According to r²SCAN, monoclinic La₄NiS₇ [#12] has a magnetic moment of 0.04 μB per atom. According to r2SCAN+U, ZnCoSnF6 [P312] has an energy above hull of 56 meV/atom, a density of 4.68 g/cm³ and a formation energy with spin-orbit coupling of -2.403 eV/atom. At the r2SCAN+rVV10 level, triclinic C₈H₁₀Cl₃PTi [#2] shows a hole mass (along [1−10]) of 1.7 m_e, a hole mass (at 3° from [110]) of 4.7 m_e and a hole mass (at 3° from the normal to the ab plane) of 28 m_e. At the HSE level, triclinic ZnB₁₂H₁₂ [#2] shows a computed band gap of 5.64 eV. According to r²SCAN, tetragonal Mg₄Rh₃ [#139] has a mean Bader basin volume (Mg) of 5.9 Å³ and a mean Bader basin volume (Rh) of 28.6 Å³. At the r²SCAN level, Bi2MgTiO6 [R3] shows a largest Pockels coefficient of 13.5 pm/V, a largest n3r of 185 pm/V and a largest n3r over the permittivity along the field of 6.26 pm/V. At the TASK level, KBaHgSb [F-43m] shows an onset of strong absorption (10 per μm) of 1.966 eV, a reflectance at 589 nm of 49.63 %, a refractive index at 589 nm of 5.149, a refractive index at 193 nm of 2.031 and an extinction coefficient at 193 nm of 0.846. According to r2SCAN+U, trigonal AcFeSbO₆ [#163] has a site moments (Fe) of 3.40 μB. According to SevenNet-0 (machine-learned potential), tetragonal Ti₂Zr₂O [#123] has a volume of 16.7 Å³ per atom. At the r2SCAN+rVV10 shifted to the HSE06 gap level, hexagonal Cs₄K₂BiP [#187] shows a computed onset above band gap of 0.38 eV, an onset of direct absorption at 10 per μm of 1.62 eV, a direct absorption at 589 nm of 34 per μm and an efficiency of an ideal solar cell 0.5 μm thick by direct absorption of 13.5 %. At the GGA-PBEsol level, L12 TiPt3 [Pm-3m] shows a volume of 14.8 Å³ per atom. In the lab, it shows a volume of 14.80 Å³/atom (diffraction). According to r2SCAN with HSE06 band edges, Al at the Mg position (Al_{Mg}) in monoclinic Mg₂ZnS₃ [#9] (site 4a at 0 0.08 0, in the growth that favours it most) has a formation energy with Fermi level in mid gap of -0.50 eV. At the r²SCAN level, orthorhombic ordered SrGa₀.₅Al₁.₅ [#25] shows a colour CIELAB (L*) of 66, a colour CIELAB (a*) of 19, a colour CIELAB (b*) of -10 and a colour CIELAB (C*) of 21. According to r2SCAN + spin-orbit coupling, orthorhombic K₄BaV₂S₈ [#72] has a valence spin splitting of 0.00 meV, a valence spin splitting coefficient α of 0.00 eV Å, a conduction spin splitting of 0.00 meV and a conduction spin splitting coefficient α of 0.00 eV Å. At the r2SCAN+rVV10 level, tetragonal Sr₂CoRuSi₂ [#115] shows a log moment slope with log volume of -3.05 and a hydrostatic bulk modulus of 26.2 GPa. According to r²SCAN, monoclinic CoNiPt [#11] has a states at the Fermi level per eV per atom of its element (Co 3d) of 1.12, a states at the Fermi level per eV per atom of its element (Ni 3d) of 0.98 and a states at the Fermi level per eV per atom of its element (Pt 5d) of 0.47. At the HSE06 + spin-orbit coupling level, alpha-LaS2 [P21/c] shows a undoped conductivity over relaxation time (best conducting, 900 K) of 0.0032 ×10¹⁸ per Ω m s, a undoped conductivity over relaxation time (second, 900 K) of 0.0026 ×10¹⁸ per Ω m s and a undoped conductivity over relaxation time (third, 900 K) of 0.00096 ×10¹⁸ per Ω m s. At the r2SCAN+rVV10 shifted to the HSE06 gap level, C36H22F10 [P-1] shows an onset of direct absorption at 10 per μm of 2.32 eV and an efficiency of an ideal solar cell 0.5 μm thick by direct absorption of 18.2 %. At the r²SCAN level, tetragonal Sr₅Cu₃ [#140] shows a volume of 33.0 Å³ per atom. According to HSE06+BSE, rhombohedral Rb₂MgC₂O₆ [#166] has a binding energy of the lowest direct exciton of 2.624 eV and a refractive index at 589 nm with excitons of 1.677. According to r²SCAN, orthorhombic Sc₆RuPd₅ [#65] has a width of hyperbolic range of 0.00 eV and a mean interband ε2 from 800 to 2500 nm of 22. According to r2SCAN+rVV10, monoclinic C₈H₄Br₂O₂ [#15] has a shear modulus of 5.3 GPa, a Young's modulus of 14.1 GPa, a Poisson ratio of 0.32, a density of 2.39 g/cm³, a hydrostatic bulk modulus of 12.6 GPa and a universal anisotropy index of 2.2. According to r2SCAN shifted to the HSE06 gap, rhombohedral Be₂(BO₃)F [#167] has an onset of direct absorption at 1 per μm of 9.04 eV, a computed onset above band gap of 0.88 eV, an onset of direct absorption at 10 per μm of 10.11 eV, a direct absorption at 589 nm of 0.00 per μm and an efficiency of an ideal solar cell 0.5 μm thick by direct absorption of 0.0 %. According to r2SCAN+U, monoclinic Li₂VO₂F [#12] has an electron density of states mass of 4.9 m_e, an effective density of conduction states at 300 K of 2.7e+20 per cm³, a distance to the next conduction band of its spin of 0.98 eV, a hole mass of 3.4 m_e, a hole density of states mass of 6.5 m_e and an effective density of valence states at 300 K of 4.2e+20 per cm³.